Crystal	Symmetry	Method	Remark	Result	experiment
Be₂Ge₂PSb₃	C2	DFT (r2SCAN)	-	lattice thermal conductivity along a at 300 K by the Boltzmann equation in r2SCAN 27.64 W/(m K); lattice thermal conductivity along b at 300 K by the Boltzmann equation in r2SCAN 28.38 W/(m K); lattice thermal conductivity along c at 300 K by the Boltzmann equation in r2SCAN 29.73 W/(m K); free path beyond which half of the heat is carried at 300 K by the Boltzmann equation in r2SCAN 364.0 nm; mean lattice thermal conductivity with one isotope of each element at 300 K by the Boltzmann equation in r2SCAN 29.75 W/(m K); share of the heat-carrying phonons' scattering that is by four-phonon collisions in r2SCAN at 300 K 6.95 %	-
M-gadolinium orthoniobate	-	DFT (r2SCAN)	without scattering by spins	lattice thermal conductivity along a at 300 K by the Boltzmann equation in r2SCAN 4.90 W/(m K); lattice thermal conductivity along b at 300 K by the Boltzmann equation in r2SCAN 3.85 W/(m K); lattice thermal conductivity along c at 300 K by the Boltzmann equation in r2SCAN 4.95 W/(m K); mean lattice thermal conductivity with one isotope of each element at 300 K by the Boltzmann equation in r2SCAN 4.65 W/(m K); lattice thermal conductivity in its best direction at 300 K by the Boltzmann equation in r2SCAN 5.18 W/(m K)	-
sodium triniobate	P2₁/c	DFT (r2SCAN)	-	lattice thermal conductivity along a at 300 K by the Boltzmann equation in r2SCAN 2.72 W/(m K); lattice thermal conductivity along b at 300 K by the Boltzmann equation in r2SCAN 4.19 W/(m K); lattice thermal conductivity along c at 300 K by the Boltzmann equation in r2SCAN 2.42 W/(m K); free path beyond which half of the heat is carried at 300 K by the Boltzmann equation in r2SCAN 27.1 nm; mean lattice thermal conductivity with one isotope of each element at 300 K by the Boltzmann equation in r2SCAN 3.08 W/(m K); share of the heat-carrying phonons' scattering that is by four-phonon collisions at 300 K by the Boltzmann equation in r2SCAN 4.9 %	-
ilmenite-type lithium metaniobate	R3̄	DFT (r2SCAN)	-	lattice thermal conductivity along a at 300 K by the Boltzmann equation in r2SCAN 3.21 W/(m K); lattice thermal conductivity along b at 300 K by the Boltzmann equation in r2SCAN 3.21 W/(m K); lattice thermal conductivity along c at 300 K by the Boltzmann equation in r2SCAN 2.36 W/(m K); free path beyond which half of the heat is carried at 300 K by the Boltzmann equation in r2SCAN 8.9 nm; mean lattice thermal conductivity with one isotope of each element at 300 K by the Boltzmann equation in r2SCAN 2.93 W/(m K); share of the heat-carrying phonons' scattering that is by four-phonon collisions at 300 K by the Boltzmann equation in r2SCAN 16.1 %	LiNbO3 (R3c): thermal conductivity 4.5 W/(m K) (single crystal, in the basal plane, 300 K), thermal conductivity 4.4 W/(m K) (single crystal, along c, 300 K)
chalcopyrite copper gallium ditelluride	-	DFT (r2SCAN)	-	lattice thermal conductivity along a at 300 K by the Boltzmann equation in r2SCAN 11.74 W/(m K); lattice thermal conductivity along b at 300 K by the Boltzmann equation in r2SCAN 11.74 W/(m K); lattice thermal conductivity along c at 300 K by the Boltzmann equation in r2SCAN 11.77 W/(m K); free path beyond which half of the heat is carried at 300 K by the Boltzmann equation in r2SCAN 169.3 nm; mean lattice thermal conductivity with one isotope of each element at 300 K by the Boltzmann equation in r2SCAN 12.00 W/(m K); share of the heat-carrying phonons' scattering that is by four-phonon collisions at 300 K by the Boltzmann equation in r2SCAN 15.2 %	thermal conductivity 5.5 W/(m K) (polycrystal, 97% dense, 300 K, absolute steady-state method), thermal conductivity 0.064 W/(cm K) (chalcopyrite)
forsterite (Mg2SiO4)	Pnma	DFT (r2SCAN)	-	lattice thermal conductivity along a at 300 K by the Boltzmann equation in r2SCAN 6.55 W/(m K); lattice thermal conductivity along b at 300 K by the Boltzmann equation in r2SCAN 12.11 W/(m K); lattice thermal conductivity along c at 300 K by the Boltzmann equation in r2SCAN 14.00 W/(m K); free path beyond which half of the heat is carried at 300 K by the Boltzmann equation in r2SCAN 29.9 nm; mean lattice thermal conductivity with one isotope of each element at 300 K by the Boltzmann equation in r2SCAN 11.10 W/(m K); share of the heat-carrying phonons' scattering that is by four-phonon collisions at 300 K by the Boltzmann equation in r2SCAN 3.9 %	thermal conductivity 5.03 W/(m K) (forsterite, 293 K), thermal conductivity 3.35 W/(m K) (forsterite, 298 K, substrate ceramic)
SnTeTm₂	I4₁/amd	r²SCAN+rVV10	without scattering by electrons; metallic, and in good metals electrons carry most of the heat; the lattice part leaves out scattering by electrons, so may be too high	lattice thermal conductivity along a at 300 K by the Boltzmann equation in r2SCAN 17.73 W/(m K); lattice thermal conductivity along b at 300 K by the Boltzmann equation in r2SCAN 17.73 W/(m K); lattice thermal conductivity along c at 300 K by the Boltzmann equation in r2SCAN 11.24 W/(m K); mean lattice thermal conductivity with one isotope of each element at 300 K by the Boltzmann equation in r2SCAN 15.78 W/(m K); lattice thermal conductivity in its best direction at 300 K by the Boltzmann equation in r2SCAN 17.73 W/(m K)	-
AsRb	P2₁2₁2₁	r²SCAN+rVV10	-	lattice thermal conductivity along a at 300 K by the Boltzmann equation in r2SCAN 0.83 W/(m K); lattice thermal conductivity along b at 300 K by the Boltzmann equation in r2SCAN 0.42 W/(m K); lattice thermal conductivity along c at 300 K by the Boltzmann equation in r2SCAN 0.46 W/(m K); free path beyond which half of the heat is carried at 300 K by the Boltzmann equation in r2SCAN 7.1 nm; mean lattice thermal conductivity with one isotope of each element at 300 K by the Boltzmann equation in r2SCAN 0.57 W/(m K); share of the heat-carrying phonons' scattering that is by four-phonon collisions at 300 K by the Boltzmann equation in r2SCAN 10.4 %	-
AsMg₂N₃	Cmc2₁	DFT (r2SCAN)	-	lattice thermal conductivity along a at 300 K by the Boltzmann equation in r2SCAN 39.56 W/(m K); lattice thermal conductivity along b at 300 K by the Boltzmann equation in r2SCAN 41.15 W/(m K); lattice thermal conductivity along c at 300 K by the Boltzmann equation in r2SCAN 49.07 W/(m K); free path beyond which half of the heat is carried at 300 K by the Boltzmann equation in r2SCAN 137.0 nm; mean lattice thermal conductivity with one isotope of each element at 300 K by the Boltzmann equation in r2SCAN 44.48 W/(m K); share of the heat-carrying phonons' scattering that is by four-phonon collisions at 300 K by the Boltzmann equation in r2SCAN 2.3 %	-
LaO₆SbSn	P312	DFT (r2SCAN)	-	lattice thermal conductivity along a at 300 K by the Boltzmann equation in r2SCAN 9.41 W/(m K); lattice thermal conductivity along b at 300 K by the Boltzmann equation in r2SCAN 9.41 W/(m K); lattice thermal conductivity along c at 300 K by the Boltzmann equation in r2SCAN 6.40 W/(m K); free path beyond which half of the heat is carried at 300 K by the Boltzmann equation in r2SCAN 31.4 nm; mean lattice thermal conductivity with one isotope of each element at 300 K by the Boltzmann equation in r2SCAN 8.46 W/(m K); share of the heat-carrying phonons' scattering that is by four-phonon collisions at 300 K by the Boltzmann equation in r2SCAN 4.1 %	-
KMgSb	P4/nmm	r²SCAN+rVV10	-	lattice thermal conductivity along a at 300 K by the Boltzmann equation in r2SCAN 5.35 W/(m K); lattice thermal conductivity along b at 300 K by the Boltzmann equation in r2SCAN 5.35 W/(m K); lattice thermal conductivity along c at 300 K by the Boltzmann equation in r2SCAN 1.88 W/(m K); free path beyond which half of the heat is carried at 300 K by the Boltzmann equation in r2SCAN 31.3 nm; mean lattice thermal conductivity with one isotope of each element at 300 K by the Boltzmann equation in r2SCAN 4.27 W/(m K); share of the heat-carrying phonons' scattering that is by four-phonon collisions at 300 K by the Boltzmann equation in r2SCAN 10.3 %	-
Ga2BiP	I-42d	r²SCAN+rVV10	-	lattice thermal conductivity along a at 300 K by the Boltzmann equation in r2SCAN 13.10 W/(m K); lattice thermal conductivity along b at 300 K by the Boltzmann equation in r2SCAN 13.10 W/(m K); lattice thermal conductivity along c at 300 K by the Boltzmann equation in r2SCAN 10.78 W/(m K); free path beyond which half of the heat is carried at 300 K by the Boltzmann equation in r2SCAN 238.4 nm; mean lattice thermal conductivity with one isotope of each element at 300 K by the Boltzmann equation in r2SCAN 12.47 W/(m K); share of the heat-carrying phonons' scattering that is by four-phonon collisions at 300 K by the Boltzmann equation in r2SCAN 13.0 %	-